Calculated properties

1. InGa3Sb4 (space group P-43m, #215): PET-OMAD-S (machine-learned potential) cell volume per atom 30 Å³ per atom
2. sodium azide (space group R-3m, #166), (0001) biaxial strain, ε = -1.6%: PET-OMAD-S (machine-learned potential) cell volume per atom 14 Å³ per atom
3. titanium disilicide (space group I4/mmm, #139): LAK cell volume per atom 14 Å³ per atom [measured: TiSi2 (Fddd): volume = 14.14 Å³/atom (diffraction)]
4. Ag2SnBr6 (space group R-3, #148): r2SCAN+rVV10 cell volume per atom 28 Å³ per atom